Calculated properties

formula  symmetry  functional  result  experiment
Ca2GeTe3  Immm, no. 71  r²SCAN+rVV10  elastic constant C44 19.5 GPa; elastic constant C55 50.4 GPa; elastic constant C66 19.1 GPa  -
Ni2Pd13  P-1, no. 2  r2SCAN  elastic constant C11 271 GPa; elastic constant C12 128 GPa; elastic constant C13 144 GPa; elastic constant C22 288 GPa; elastic constant C23 129 GPa; elastic constant C33 266 GPa  -
Cr2Ti2O7  C2/m, no. 12  r²SCAN+U  elastic constant C44 36.9 GPa; elastic constant C55 76.6 GPa; elastic constant C66 65.6 GPa; elastic constant C15 -22.0 GPa; elastic constant C25 30.9 GPa; elastic constant C35 -0.1 GPa  -
FeIr4Zn2Sn  P4/mmm, no. 123  r2SCAN  elastic constant C11 382 GPa; elastic constant C12 133 GPa; elastic constant C13 189 GPa; elastic constant C33 332 GPa; elastic constant C44 126 GPa; elastic constant C66 64.1 GPa  -
Sr4BiAsO  I4mm  r²SCAN+rVV10 and r²SCAN  elastic constant C11 93.0 GPa; elastic constant C12 25.4 GPa; elastic constant C13 23.2 GPa; elastic constant C33 75.5 GPa; elastic constant C44 27.6 GPa; elastic constant C66 34.6 GPa  -
rock-salt yttrium monosulfide  -  r2SCAN  elastic constant C11 243 GPa; elastic constant C12 29.0 GPa; elastic constant C44 26.5 GPa  C11 250 GPa, C12 20 GPa, C44 30 GPa
Pr2Fe2Si2C  C2/m, no. 12  r2SCAN  elastic constant C46 6.5 GPa  -
Ni3Pd3Pt  R-3, no. 148  r2SCAN  elastic constant C11 283 GPa; elastic constant C12 153 GPa; elastic constant C13 136 GPa; elastic constant C33 309 GPa; elastic constant C44 64.5 GPa; elastic constant C14 -12.9 GPa  -
NiMnP2O7  C2, no. 5  r²SCAN+U  elastic constant C11 243 GPa; elastic constant C12 72.3 GPa; elastic constant C13 100 GPa; elastic constant C22 212 GPa; elastic constant C23 120 GPa; elastic constant C33 214 GPa  -
NiGeP  Pmn2_1, no. 31  r2SCAN  elastic constant C44 124 GPa; elastic constant C55 55.8 GPa; elastic constant C66 131 GPa  -
BaZn2(BO3)2  P-1  r2SCAN  elastic constant C11 141 GPa; elastic constant C12 77.5 GPa; elastic constant C13 71.8 GPa; elastic constant C22 184 GPa; elastic constant C23 66.3 GPa; elastic constant C33 79.4 GPa  -
CrMoF6  R-3  r²SCAN+U  elastic constant C11 63.7 GPa; elastic constant C12 -6.7 GPa; elastic constant C13 31.6 GPa; elastic constant C33 88.0 GPa; elastic constant C44 56.6 GPa; elastic constant C14 -28.1 GPa  -